Simulation summary

r²SCAN gives AgGe2As3 in Cc (at 600 K) (remark: metallic, and in good metals electrons carry most of the heat; the lattice part leaves out scattering by electrons, so may be too high) a lattice thermal conductivity of 1.9 W/(m K), an isotopically pure lattice thermal conductivity of 1.9 W/(m K), a lattice thermal conductivity in 100 nm grains of 1.2 W/(m K), a lattice thermal diffusivity of 1.1 mm²/s, an isochoric heat capacity of 1.71 MJ/(m³ K) and a heat capacity weighted anharmonic linewidth percent of frequency of 3.8.
r2SCAN+rVV10 gives K$_{3}$Fe$_{2}$Se$_{4}$ in Pnma (T/K = 300) a lattice thermal conductivity (a) of 0.62 W/(m K), a lattice thermal conductivity (b) of 0.86 W/(m K) and a lattice thermal conductivity (c) of 0.61 W/(m K).
r²SCAN gives Ca$_{2}$TeO$_{5}$ in C2/c (T/K = 300) a lattice thermal conductivity of 4.9 W/(m K), an isotopically pure lattice thermal conductivity of 5.0 W/(m K), a lattice thermal conductivity in 100 nm grains of 3.7 W/(m K), a lattice thermal diffusivity of 2.1 mm²/s, an isochoric heat capacity of 2.39 MJ/(m³ K) and a heat capacity weighted anharmonic linewidth percent of frequency of 2.5.
r²SCAN predicts that MgZn$_{2}$TeO$_{6}$ in C2/c (T/K = 600) has a lattice thermal conductivity of 2.1 W/(m K), an isotopically pure lattice thermal conductivity of 2.1 W/(m K), a lattice thermal conductivity in 100 nm grains of 1.8 W/(m K), a lattice thermal diffusivity of 0.70 mm²/s, an isochoric heat capacity of 3.04 MJ/(m³ K) and a heat capacity weighted anharmonic linewidth percent of frequency of 5.8.
In the lab, SrCd2Sb2 (P-3m1) shows a thermal conductivity of 2 W/(m K) (polycrystal, 300 K, less the electrons' part). r2SCAN+rVV10 gives SrCd$_{2}$Sb$_{2}$ in P$\bar{3}$m1 (T/K = 300) a lattice thermal conductivity (a) of 3.0 W/(m K), a lattice thermal conductivity (b) of 3.0 W/(m K) and a lattice thermal conductivity (c) of 2.0 W/(m K).
r²SCAN predicts that MgIn$_{2}$F$_{8}$ in C2/m (T/K = 300) has a lattice thermal conductivity of 4.6 W/(m K), an isotopically pure lattice thermal conductivity of 4.6 W/(m K), a lattice thermal conductivity in 100 nm grains of 3.6 W/(m K), a lattice thermal diffusivity of 1.6 mm²/s, an isochoric heat capacity of 2.81 MJ/(m³ K) and a heat capacity weighted anharmonic linewidth percent of frequency of 3.6.
r2SCAN+U predicts that NiCoGaO$_{4}$ in P4$_{1}$22 (T/K = 600) has a lattice thermal conductivity (a) of 20 W/(m K), a lattice thermal conductivity (b) of 20 W/(m K) and a lattice thermal conductivity (c) of 20 W/(m K).
r²SCAN gives CaCoN in P4$_{2}$/mmc (T/K = 300) a lattice thermal conductivity (a) of 29 W/(m K), a lattice thermal conductivity (b) of 29 W/(m K) and a lattice thermal conductivity (c) of 7.5 W/(m K).
r2SCAN+rVV10 predicts that SrAg$_{2}$SnSe$_{2}$S$_{2}$ in C2 (T/K = 300) has a lattice thermal conductivity (a) of 0.45 W/(m K), a lattice thermal conductivity (b) of 0.61 W/(m K) and a lattice thermal conductivity (c) of 0.43 W/(m K).
r²SCAN gives Pd$_{2}$Al in Pnma (T/K = 600) (remark: metallic, and in good metals electrons carry most of the heat; the lattice part leaves out scattering by electrons, so may be too high) a lattice thermal conductivity of 1.8 W/(m K), an isotopically pure lattice thermal conductivity of 1.8 W/(m K), a lattice thermal conductivity in 100 nm grains of 1.5 W/(m K), a lattice thermal diffusivity of 0.62 mm²/s, an isochoric heat capacity of 2.84 MJ/(m³ K) and a heat capacity weighted anharmonic linewidth percent of frequency of 4.9.
r²SCAN gives T′-praseodymium cuprate (T/K = 300) a lattice thermal conductivity (a) of 8.9 W/(m K), a lattice thermal conductivity (b) of 8.9 W/(m K) and a lattice thermal conductivity (c) of 4.3 W/(m K).
r²SCAN gives chi-WCo$_{3}$ (T/K = 600) (remark: metallic, and in good metals electrons carry most of the heat; the lattice part leaves out scattering by electrons, so may be too high) a lattice thermal conductivity of 9.0 W/(m K), an isotopically pure lattice thermal conductivity of 9.0 W/(m K), a lattice thermal conductivity in 100 nm grains of 7.1 W/(m K), a lattice thermal diffusivity of 2.5 mm²/s, an isochoric heat capacity of 3.52 MJ/(m³ K) and a heat capacity weighted anharmonic linewidth percent of frequency of 0.89.
r2SCAN+rVV10 predicts that Sc2S3-type lutetium(III) selenide (T/K = 600) has a lattice thermal conductivity (a) of 1.6 W/(m K), a lattice thermal conductivity (b) of 1.6 W/(m K) and a lattice thermal conductivity (c) of 1.6 W/(m K).
r²SCAN gives V3AsTe3 in P63/m (at 600 K) a lattice thermal conductivity of 2.0 W/(m K), an isotopically pure lattice thermal conductivity of 2.0 W/(m K), a lattice thermal conductivity in 100 nm grains of 1.4 W/(m K), a lattice thermal diffusivity of 1.2 mm²/s, an isochoric heat capacity of 1.68 MJ/(m³ K) and a heat capacity weighted anharmonic linewidth percent of frequency of 2.5.
r2SCAN+U gives Cr$_{2}$O(PO$_{4}$) in C2/c (T/K = 300) a lattice thermal conductivity (a) of 9.5 W/(m K), a lattice thermal conductivity (b) of 5.0 W/(m K) and a lattice thermal conductivity (c) of 6.3 W/(m K).
Experiment gives SnS2 (P-3m1) a thermal conductivity of 3.45 W/(m K) (nanostructure, 16 nm, in the basal plane, 295 K, microfabricated thermoelectric measurement platform). r2SCAN+rVV10 gives 2H-tin disulfide (T/K = 300) a lattice thermal conductivity (a) of 16 W/(m K), a lattice thermal conductivity (b) of 16 W/(m K) and a lattice thermal conductivity (c) of 2.3 W/(m K).
r2SCAN+rVV10 predicts that WMo$_{3}$Se$_{2}$S$_{6}$ in P$\bar{6}$m2 (T/K = 600) has a lattice thermal conductivity (a) of 49 W/(m K), a lattice thermal conductivity (b) of 49 W/(m K) and a lattice thermal conductivity (c) of 0.68 W/(m K).
r2SCAN+rVV10 predicts that GeP2 in Pbam (at 600 K) has a lattice thermal conductivity (a) of 3.9 W/(m K), a lattice thermal conductivity (b) of 1.3 W/(m K) and a lattice thermal conductivity (c) of 26 W/(m K).
r²SCAN gives thenardite-type cadmium orthosilicate (T/K = 600) a lattice thermal conductivity of 2.1 W/(m K), an isotopically pure lattice thermal conductivity of 2.1 W/(m K), a lattice thermal conductivity in 100 nm grains of 1.8 W/(m K), a lattice thermal diffusivity of 0.69 mm²/s, an isochoric heat capacity of 3.01 MJ/(m³ K) and a heat capacity weighted anharmonic linewidth percent of frequency of 7.2.
r2SCAN+U gives BaCr2(P2O7)2 in P-1 (at 300 K) a lattice thermal conductivity (a) of 4.4 W/(m K), a lattice thermal conductivity (b) of 4.2 W/(m K) and a lattice thermal conductivity (c) of 4.3 W/(m K).
r2SCAN+rVV10 predicts that ordered Sr$_{0.75}$Ca$_{0.25}$Te in Cmmm (T/K = 600) has a lattice thermal conductivity of 3.4 W/(m K), an isotopically pure lattice thermal conductivity of 3.4 W/(m K), a lattice thermal conductivity in 100 nm grains of 2.4 W/(m K), a lattice thermal diffusivity of 2.9 mm²/s, an isochoric heat capacity of 1.15 MJ/(m³ K) and a heat capacity weighted anharmonic linewidth percent of frequency of 2.8.
r2SCAN+U predicts that ZnMnTeO$_{6}$ in P$\bar{3}$1c (T/K = 300) has a lattice thermal conductivity of 8.5 W/(m K), an isotopically pure lattice thermal conductivity of 8.6 W/(m K), a lattice thermal conductivity in 100 nm grains of 5.5 W/(m K), a lattice thermal diffusivity of 3.1 mm²/s, an isochoric heat capacity of 2.77 MJ/(m³ K) and a heat capacity weighted anharmonic linewidth percent of frequency of 1.4.
r2SCAN+U predicts that NiCoP$_{4}$O$_{12}$ (nickel cobalt cyclotetraphosphate) in C2/c (T/K = 600) has a lattice thermal conductivity of 1.2 W/(m K), an isotopically pure lattice thermal conductivity of 1.2 W/(m K), a lattice thermal conductivity in 100 nm grains of 1.2 W/(m K), a lattice thermal diffusivity of 0.41 mm²/s, an isochoric heat capacity of 2.99 MJ/(m³ K) and a heat capacity weighted anharmonic linewidth percent of frequency of 6.4.
r²SCAN predicts that InAlRuO6 in P-31c (at 600 K) (remark: metallic, and in good metals electrons carry most of the heat; the lattice part leaves out scattering by electrons, so may be too high) has a lattice thermal conductivity (a) of 4.7 W/(m K), a lattice thermal conductivity (b) of 4.7 W/(m K) and a lattice thermal conductivity (c) of 4.0 W/(m K).